Calculated properties

Formula & Space group & Case & Functional & Result & lab value \\
\hline
iridium nickel selenide (IrNi$_3$Se$_8$) & No. 164 & two-dimensional crystal, number of layers: 2 & PBEsol+DMFT & coefficient of the T-linear term in the electronic heat capacity 18.83 mJ/(mol K²) & - \\
Hg$_2$H$_2$F$_7$ & No. 2 & - & r2SCAN+rVV10 & energy above the hull (EAH) 33 meV/atom; cohesive energy per atom 2.63 eV/atom; N(E$_F$) 0.09 per eV per atom; bare electronic specific heat coefficient γ 2.4 mJ/(mol K²); crystal density 7.03 g/cm³; energy of formation including the spin-orbit interaction -1.508 eV/atom & - \\
La-Co-Ga compound La$_3$Co$_2$Ga$_2$ & No. 71 & - & r²SCAN & energy above the hull (EAH) 90 meV/atom; cohesive energy per atom 4.17 eV/atom; N(E$_F$) 0.81 per eV per atom; bare electronic specific heat coefficient γ 13.44 mJ/(mol K²); crystal density 6.64 g/cm³ & - \\
Sc-Ni-Sn compound ScNi$_2$Sn & No. 194 & - & r²SCAN & energy above the hull (EAH) 16 meV/atom; cohesive energy per atom 4.67 eV/atom; N(E$_F$) 0.57 per eV per atom; bare electronic specific heat coefficient γ 5.40 mJ/(mol K²); crystal density 7.39 g/cm³; energy of formation including the spin-orbit interaction -0.523 eV/atom & - \\
Ni2VP3 & Pmc21 & - & PBEsol+DMFT & coefficient of the T-linear term in the electronic heat capacity 8.328 mJ/(mol K²) & - \\
CoAuTe2 & R-3m & - & r²SCAN & energy above the hull (EAH) 69 meV/atom; cohesive energy per atom 3.24 eV/atom; N(E$_F$) 0.27 per eV per atom; bare electronic specific heat coefficient γ 2.52 mJ/(mol K²); crystal density 8.66 g/cm³; energy of formation including the spin-orbit interaction -0.045 eV/atom & - \\
Mg2Ru2P & P4/mbm & - & r²SCAN & energy above the hull (EAH) 0.0 meV/atom; cohesive energy per atom 4.35 eV/atom; N(E$_F$) 0.27 per eV per atom; bare electronic specific heat coefficient γ 3.20 mJ/(mol K²); crystal density 5.98 g/cm³ & - \\
zirconium vanadium carbide (Zr$_2$VC$_3$) & No. 139 & - & PBEsol+DMFT & coefficient of the T-linear term in the electronic heat capacity 6.570 mJ/(mol K²) & - \\
Sr-Zn-Al-Sn compound Sr$_2$Zn$_3$Al$_4$Sn & No. 115 & - & r²SCAN & energy above the hull (EAH) 55 meV/atom; cohesive energy per atom 2.86 eV/atom; N(E$_F$) 0.26 per eV per atom; bare electronic specific heat coefficient γ 6.1 mJ/(mol K²); crystal density 4.59 g/cm³; energy of formation including the spin-orbit interaction -0.301 eV/atom & - \\
In$_2$S$_3$ (indium sulfide) & No. 169 & - & r2SCAN+rVV10 & S$_{vib}$ at 50 K 25.0 J/(mol K); S$_{vib}$ at 100 K 61.0 J/(mol K); S$_{vib}$ at 200 K 121.5 J/(mol K); S$_{vib}$ at 298 K 165.0 J/(mol K); S$_{vib}$ at 600 K 248.0 J/(mol K); S$_{vib}$ at 1000 K 311.0 J/(mol K) & In2S3 (I41/amd): standard entropy = 163.6 J/(mol K) (298.15 K, evaluated compilation) \\
Zr-Ti-Ga compound Zr$_5$TiGa$_3$ & No. 193 & - & r²SCAN & energy above the hull (EAH) 47 meV/atom; cohesive energy per atom 5.11 eV/atom; N(E$_F$) 0.73 per eV per atom; bare electronic specific heat coefficient γ 15.48 mJ/(mol K²); crystal density 6.75 g/cm³ & - \\
magnesium scandium oxide (Mg$_2$ScO$_3$) & No. 71 & - & r2SCAN, harmonic & ratio of upper to lower edge energy of the lowest-energy phonon gap with the r2SCAN meta-GGA (taken as 1 if gapless) 1; ZPVE (r²SCAN) 66.7 meV/atom; vib. entropy (298 K, r2SCAN) 94.2 J/(mol K) & - \\
Y5P4Se & Immm & - & r²SCAN & energy above the hull (EAH) 4 meV/atom; cohesive energy per atom 5.63 eV/atom; N(E$_F$) 0.18 per eV per atom; bare electronic specific heat coefficient γ 4.2 mJ/(mol K²); crystal density 4.66 g/cm³ & - \\
calcium lanthanum telluride (CaLa$_2$Te$_2$) & No. 127 & - & r2SCAN+rVV10 & energy above the hull (EAH) 103 meV/atom; cohesive energy per atom 4.55 eV/atom; N(E$_F$) 0.82 per eV per atom; bare electronic specific heat coefficient γ 9.65 mJ/(mol K²); crystal density 5.93 g/cm³; energy of formation including the spin-orbit interaction -1.404 eV/atom & - \\
Pd5Ag2Bi & I4/mmm & - & PBEsol+DMFT & coefficient of the T-linear term in the electronic heat capacity 7.880 mJ/(mol K²) & - \\
Mn2Pd3Pt3 & Pmmm & - & r²SCAN & energy above the hull (EAH) 0.0 meV/atom; cohesive energy per atom 4.92 eV/atom; N(E$_F$) 0.87 per eV per atom; bare electronic specific heat coefficient γ 16.48 mJ/(mol K²); crystal density 14.15 g/cm³; energy of formation including the spin-orbit interaction -0.429 eV/atom & - \\
magnesium cobalt boride (MgCo$_2$B$_2$) & No. 139 & - & r²SCAN & energy above the hull (EAH) 13 meV/atom; cohesive energy per atom 4.94 eV/atom; N(E$_F$) 0.21 per eV per atom; bare electronic specific heat coefficient γ 2.50 mJ/(mol K²); crystal density 5.65 g/cm³ & - \\
Hf-Ir-Cu compound Hf$_4$Ir$_3$Cu & No. 25 & - & r²SCAN & energy above the hull (EAH) 33 meV/atom; cohesive energy per atom 7.16 eV/atom; N(E$_F$) 0.54 per eV per atom; bare electronic specific heat coefficient γ 10.08 mJ/(mol K²); crystal density 15.9 g/cm³; energy of formation including the spin-orbit interaction -0.828 eV/atom & - \\
Ta-Ni-Ru-Zn compound TaNiRuZn & No. 216 & - & r²SCAN & energy above the hull (EAH) 83 meV/atom; cohesive energy per atom 5.38 eV/atom; N(E$_F$) 0.67 per eV per atom; bare electronic specific heat coefficient γ 6.28 mJ/(mol K²); crystal density 12.19 g/cm³; energy of formation including the spin-orbit interaction -0.290 eV/atom & - \\
rubidium scandium sulfide (RbScS$_2$) & No. 166 & - & r²SCAN & C$_V$,m at 50 K 26.0 J/(mol K); C$_V$,m at 100 K 58.4 J/(mol K); C$_V$,m at 200 K 84.8 J/(mol K); C$_V$,m at 298 K 92.4 J/(mol K); C$_V$,m at 600 K 98.0 J/(mol K); C$_V$,m at 1000 K 99.2 J/(mol K) & - \\
Ta-Co-Cu compound TaCo$_4$Cu & No. 216 & - & r²SCAN & energy above the hull (EAH) 71 meV/atom; cohesive energy per atom 5.12 eV/atom; N(E$_F$) 1.05 per eV per atom; bare electronic specific heat coefficient γ 14.94 mJ/(mol K²); crystal density 11.02 g/cm³; energy of formation including the spin-orbit interaction 0.001 eV/atom & - \\
BaSrPt2As2 & P-3m1 & - & r2SCAN+rVV10 & energy above the hull (EAH) 23 meV/atom; cohesive energy per atom 4.88 eV/atom; N(E$_F$) 0.71 per eV per atom; bare electronic specific heat coefficient γ 10.02 mJ/(mol K²); crystal density 8.66 g/cm³; energy of formation including the spin-orbit interaction -1.098 eV/atom & - \\
co-substituted Cu$_3$Sn (Ag on 3/30 Cu sites, Bi on 1/10 Sn sites) & - & - & r²SCAN & relative formation volume ΔV$_f$/V$_{elements}$ -8.34 %; formation energy relative to the pure elements 0.0340 eV/atom; energy relative to competing phases 0.0573 eV/atom & - \\
NpP & Fm-3m & - & r²SCAN & energy above the hull (EAH) 0.0 meV/atom; cohesive energy per atom 5.37 eV/atom; N(E$_F$) 0.35 per eV per atom; bare electronic specific heat coefficient γ 1.64 mJ/(mol K²); crystal density 9.32 g/cm³; energy of formation including the spin-orbit interaction -1.451 eV/atom & - \\